First-principles data

- La3AsS3 in P21/m: r2SCAN (remark: doubtful) hole mass (harmonic mean over directions) 0.777 m_e
- Co3PtBe4 (001) surface in P4/mmm: r2SCAN surface energy 2.37 J/m2
- β-germanium diselenide: r2SCAN+rVV10 energy above hull 9 meV/atom, cohesive energy 3.45 eV/atom, density 4.34 g/cm³; vs experimental value: density = 4.39 g/cm³ (layered, α-GeS2 type); GeSe2 (phase not stated): cohesive energy = 3.14 eV per atom (heats of formation)
- HgMgSe2 in Pmc21: r2SCAN (remark: without LO-TO splitting) highest zone-center phonon frequency 281 cm-1
- zirconium oxide in P42/nmc, vacancy-assisted diffusion of substitutional yttrium on zirconium sites, tetragonal, q = -5: r2SCAN (remark: r2SCAN's barrier changed by -0.88 eV from the smaller supercell to the larger, so it may not be converged in the cell's size; The guest and the vacancy have formal charges of one sign, so they may repel, and be kept together only by the definition; With this defect the whole of the smaller supercell can distort from the tetragonal structure, and fall in r2SCAN by 0.9 eV; The lowest form's or the saddle's largest moves, in the smaller cell and then in HSE06, add up to over 0.8 Å, so HSE06's value is less sure) migration barrier (within the (0 0 1) plane) 3.20 eV, top of the highest hop in which the guest moves 3.20 eV
- cassiterite (stannic oxide), (In_Sn–Al_Sn) defect complex: HSE06 transition level above valence band (0/-1) 0.79 eV, transition level below conduction band (0/-1) 2.05 eV, transition level above valence band (-1/-2) 1.43 eV, transition level below conduction band (-1/-2) 1.41 eV
- BaFeGa3 in Pm-3m: r2SCAN interband ε2 (3 eV) 17, interband ε2 (5 eV) 4.9
- MnC6O6N2H6S2F6 in P-1: HSE06 electronic permittivity 2.22, refractive index 1.49, birefringence 0.106, reflectance below the gap 0.039, electronic polarisability 23.3 Å³ per formula unit
- Rb5Mn2O8(O2)2 in P-1, pH: 7: a Pourbaix diagram (r2SCAN, with tabulated energies of ions and oxides) driving force to decompose in water at pH 7 and 1.23 V 0.32 eV per atom, share of its atoms other than O and H that dissolve or leave as gas at pH 7 and 1.23 V 71 %, volume of the solids with oxygen that it turns into at pH 7 and 1.23 V, over its own 0.2
- Ta2NbNi3Al6 in Cm, v_Al^{0} defect (site 1 of 6), 36 atoms/cell: HISS density of states within about 0.4 eV of the Fermi level 0.439 states/eV per atom
- Cu3Co(OH)6Cl2 in C2/m: r2SCAN+U energy above hull 0.0 meV/atom, density 3.70 g/cm³
- GaH2P3O10·2H2O in P2/c, n-type conduction: r2SCAN + spin-orbit coupling Seebeck coefficient at 600 K (doping 1e+18 per cm³) -497 μV/K, Seebeck coefficient at 600 K (doping 1e+19 per cm³) -301 μV/K, Seebeck coefficient at 600 K (doping 1e+20 per cm³) -128 μV/K
- CeW2Si2C in P4/mmm: r2SCAN states at the Fermi level 0.42 per eV per atom
- GdTmCu2O4 in P-3m1: r2SCAN electron mass (in the ab plane) 0.92 m_e, electron mass (along c) 1.8 m_e
- MgFeRh in P4/nmm: r2SCAN shear modulus 65.4 GPa, Young's modulus 159 GPa, Poisson ratio 0.22, density 6.75 g/cm³, hydrostatic bulk modulus 90.3 GPa, universal anisotropy index 0.90
- silver gallium telluride in I-42d, v_Te defect: DD-RSH-CAM transition level above valence band (+2/0) 0.35 eV, transition level below conduction band (+2/0) 1.24 eV, transition level above valence band (0/-1) 0.85 eV, transition level below conduction band (0/-1) 0.73 eV, transition level above valence band (-1/-2) 0.98 eV, transition level below conduction band (-1/-2) 0.61 eV